How well do first-principles methods describe B20 MnSi (P213)?

Lattice constant a: calculated: PBE+D3 4.472 Å; OFR2 4.482 Å; PBE0 4.72 Å; PBEsol 4.472 Å; LDA 4.435 Å; r²SCAN+D3 4.534 Å; LAK 4.61 Å; optB88-vdW 4.528 Å; r²SCAN+D4 4.541 Å; HSE06 4.743 Å; r²SCAN 4.556 Å; HSEsol 4.65 Å; PBE 4.518 Å; vdW-DF2 4.604 Å | measured: 4.558 Å (cubic B20, X-ray diffraction); 4.557 Å (cubic)
C44: calculated: PBE 144.2 GPa; PET-OMat-S (machine-learned potential) 130.4 GPa; r²SCAN 94.41 GPa; MACE-MPA-0 (machine-learned potential) 116.9 GPa; PBEsol 154.4 GPa | measured: 126 GPa (B20 cubic, 6.5 K); 121.5 GPa (cubic B20, single crystal, 300 K, resonant ultrasound spectroscopy)
Debye temperature: calculated: PBEsol 730.6 K; MACE-MPA-0 (machine-learned potential) 655 K; r²SCAN 618.1 K | measured: 660 K (single crystal, from elastic constants, from measured low-temperature elastic constants); 534 K (B20, polycrystal, calorimetric, zero field, 2-18 K fit including magnetic spin-wave term, relaxation calorimetry)
Density: calculated: r²SCAN+rVV10 5.87 g/cm³; r²SCAN 5.83 g/cm³; optB86b-vdW 6.04 g/cm³; LDA 6.323 g/cm³; PBEsol 6.17 g/cm³; PBE 5.98 g/cm³ | measured: 5.9 g/cm³ (288 K)
Heat capacity at 300 K: calculated: r²SCAN 44.2 J/(K mol MnSi); r²SCAN, quasi-harmonic to first order, at constant pressure, with the electrons' part, if any 44.2 J/(K mol MnSi) | measured: 45.9 J/(mol K) (heat capacity, B20, 298.15 K); 45.93 J/(mol K) (heat capacity, 298.15 K); 10.99 cal/(mol K) (heat capacity, 293 K)
Highest zone-center phonon (calculated without LO-TO splitting): calculated: MACE-MPA-0 (machine-learned potential) 400 cm⁻¹; PBE 463.3 cm⁻¹; PET-OMat-S (machine-learned potential) 459.8 cm⁻¹; r²SCAN 447 cm⁻¹; PBEsol 480.6 cm⁻¹ | measured: 450.9 cm⁻¹ (B20 cubic, single crystal, 40 K, inelastic neutron scattering); 452 cm⁻¹ (single crystal, 17 K, Raman scattering)
Net moment: calculated: PBEsol+SOC 0.492 μB/atom; revPBE+D3 0.475 μB/atom; optB88-vdW 0.456 μB/atom; PBE0 0.01 μB/atom; LDA (VWN) 0.4 μB/atom; HSE06 1.205 μB/atom; r²SCAN+D4 1.01 μB/atom; rSCAN 1.012 μB/atom; revPBE 0.483 μB/atom; r²SCAN 1.01 μB/atom; LAK 1.034 μB/atom; vdW-DF3-opt2 0.47 μB/atom; r²SCANh 1.145 μB/atom; LDA 0.371 μB/atom | measured: 0.2 μB (saturation moment per atom, B20, spontaneous moment per Mn; helimagnetic in zero field)
Plasma energy: calculated: r²SCAN 2.83 eV; r²SCAN, from the optical spectrum 2.86 eV | measured: 2.32 eV (from 10 to 300 K, by infrared reflectance and ellipsometry, on a single crystal); 2.3 eV (infrared optical conductivity)
Volume: calculated: RPBE 11.74 Å³/atom; SevenNet-l3i5 (machine-learned potential) 11.54 Å³/atom; LDA 10.9 Å³/atom; optB86b-vdW 11.41 Å³/atom; PBEsol 11.17 Å³/atom; PBE0 13.14 Å³/atom; r²SCAN 11.82 Å³/atom; revPBE 11.68 Å³/atom; HSE06 13.34 Å³/atom; r²SCAN+rVV10 11.75 Å³/atom; optB88-vdW 11.6 Å³/atom; AM05 11.11 Å³/atom; r²SCAN+D3 11.65 Å³/atom; PBE 11.53 Å³/atom | measured: 11.84 Å³/atom (diffraction)
C12: calculated: MACE-MPA-0 (machine-learned potential) 84.89 GPa; PBE 112.9 GPa; r²SCAN 102.7 GPa; PET-OMat-S (machine-learned potential) 73.5 GPa; PBEsol 120.8 GPa | measured: 84.95 GPa (cubic B20, single crystal, 34 K, resonant ultrasound spectroscopy); 86.96 GPa (cubic B20, single crystal, 300 K, resonant ultrasound spectroscopy); 85 GPa (B20 cubic, 6.5 K); 85.23 GPa (single crystal, 6.5 K, ultrasonic pulse-echo)